## tetragonal V₃In (P4/mmm)
HSE06 results
elastic Debye temperature: 429.5 K

## ScIr3Si7 (R-3c)
r²SCAN results
mean on site force constant (Sc): 74 N/m
mean on site force constant (Ir): 312 N/m
mean on site force constant (Si): 185 N/m

## a-HfSiO₄, Sb_Hf center, averaged over sites, E_F = E_VBM, chemical potentials from rhombohedral Sb and hcp Hf
r²SCAN results
remark: the same calculation in HSE06 failed its lab check; a learned potential made the glass
formation energy (charge +1): 6.04 eV
formation energy (charge 0): 8.02 eV
formation energy (charge -1): 9.42 eV

## monoclinic KTl₂UTe₄ (P2/m)
r2SCAN+rVV10 results
volume: 36.0 Å³ per atom

## C16H6O8Pb2 (C2/m)
HSE06 results
electronic permittivity: 3.60
refractive index: 1.90
birefringence: 0.444
reflectance below the gap: 0.096
electronic polarisability: 38.5 Å³ per formula unit

## orthorhombic Mg₆S₅Te (C222)
TPSS results
remark: doubtful
hole mass (harmonic mean over directions): 1.048 m_e

## monoclinic Sr₂AuGaN (P2₁/m)
r²SCAN results
calculated band gap: 0.00 eV

## FeVO4·H2O (P-1)
r2SCAN+U results
shear modulus: 41.4 GPa
Young's modulus: 102 GPa
Poisson ratio: 0.23
density: 3.28 g/cm³
hydrostatic bulk modulus: 60.0 GPa
universal anisotropy index: 0.88
experiment: density = 3.28 g/cm³ (schubnelite)

## rhombohedral MgScS₂ (R3̄m)
r²SCAN results
plasma frequency: 4.01 eV
rms Fermi velocity: 5.06 ×10⁵ m/s
resistivity times mean free path: 16.0 ×10⁻¹⁶ Ω m²
lowest plasma frequency: 2.68 eV
highest plasma frequency: 4.53 eV
resistivity times mean free path along best axis: 12.6 ×10⁻¹⁶ Ω m²

## rhombohedral As₈Te₉ (R3̄m), electrons as charge carriers
r2SCAN+SOC results
remark: The undoped crystal's own electrons and holes change the coefficient by 10 μV/K or more up to 10¹⁹ per cm³ at 300 K, up to 10²⁰ at 600 K and up to 10²⁰ at 900 K, and the second set's often at heavier doping and lower temperature too. Those values hang on the overlap, and on giving electrons and holes the same relaxation time. r2SCAN can close a real gap. HSE06 gives these bands no gap
Seebeck coefficient at 600 K (doping 1e+19 per cm³): -29 μV/K
Seebeck coefficient at 600 K (doping 1e+20 per cm³): -97 μV/K

## CoCu6Al (R-3m), (11-20) surface, 6.0 Å film
r²SCAN results
density of states within about 0.2 eV of the Fermi level: 0.365 states/eV per atom
spin polarisation near the Fermi level: -19.32 %
largest spin moment on one atom: 1.947 μB

## monoclinic LiYMgB₂N₄ (P2/m)
an estimate of Ce³⁺'s light (PBEsol ΔSCF and a learned potential's force constants) results
estimated Stokes shift of Ce³⁺: 0.24 eV
estimated width of each of Ce³⁺'s two emission bands at 300 K: 223 meV